Crystal; Symmetry; Case; Theory; Remark; Result; measured
Zr2Ti3CuSb3; P63/mcm; -; r²SCAN+rVV10; -; magnetic moment per atom 0.0 μB/atom; -
silicon (Si); -; -; PET-OMat-S (machine-learned potential); -; "lattice thermal conductivity (κxx + κyy + κzz)/3 at 300 K 150.8 W/(m K); lattice thermal conductivity (κxx + κyy + κzz)/3 at 300 K with one isotope per element 160.0 W/(m K)"; thermal conductivity 150 W/(m K) (diamond cubic, 300 K)
RbB₂O₃F; P-3, No. 147; -; DFT (r2SCAN); -; "crystal density 3.24 g/cm³; atomization energy per atom 5.91 eV atom⁻¹"; -
LiNbOCl₄; C2, No. 5; -; r²SCAN+D4; -; heat of formation -2.0 eV atom⁻¹; -
MoSSe; P-3m1; -; GW (G0W0 from PBE); doubtful; computed bandgap energy 1.1 eV; MoSSe (P3m1): optical gap 1.68 eV (film, 1 layer, photoluminescence)
K4ClF3; Pm-3m; -; LAK; -; electron band mass 0.52 m_0; -
Li₂CaZn; Fm-3m, No. 225; -; DFT (PBEsol); -; mean atomic volume 20 Å³/atom; -
Y₄NiPt₃; Pm, No. 6; -; DFT (r2SCAN); -; heat of formation -1.1 eV atom⁻¹; -
CaAuZn₂P₂; P6₃/mmc, No. 194; wavelength: 633, thickness: 10; DFT (PBEsol); -; "b* (yellowness/blueness) -7; CIELAB chroma 7; solar absorptance αs (flat surface) 61 %; visible light transmittance of a 10 nm thick film 30 %; spectral width of the hyperbolic region 0.22 eV"; -
Sc2RhIr4AlB2; P4/mbm; -; DFT (r2SCAN); -; "crystal density 12.73 g/cm³; energy above the lowest-energy combination of other phases -4 meV per atom; atomization energy per atom 6.81 eV atom⁻¹; DOS(EF) 0.15 per eV per atom"; -
H₄P₂O₃; C2, No. 5; -; r²SCAN+D4; -; heat of formation -1.0 eV atom⁻¹; -
MgTiTa2O8; P2; -; DFT (PBEsol); -; "hole conductivity effective mass (directional harmonic mean) 2.010 m_0; G_VRH 80.68 GPa; E_Hill 210.7 GPa; isotropic Poisson ratio (VRH) 0.306; polycrystalline longitudinal sound velocity 6.368 km/s"; -
Pb₂HfSnO₆; Pmm2, No. 25; in the Pb₂TiSnO₆ lattice; DFT (PBEsol); -; hole conductivity effective mass (directional harmonic mean) 0.543 m_0; -
omega-titanium; -; -1.5% equibiaxial strain in (0001), other strain components zero; GFN1-xTB (tight binding); without LO-TO splitting; highest phonon wavenumber at q = 0 (without LO–TO splitting) 304 cm-1; -
Ba₂TaSbO₆; R3, No. 146; -; DFT (r2SCAN); -; electron band mass 1.32 m_0; -
RuAlN₂; P-4m2, No. 115; -; DFT (r2SCAN); doubtful: it includes the strain energy of another functional's geometry; heat of formation -0.4 eV atom⁻¹; -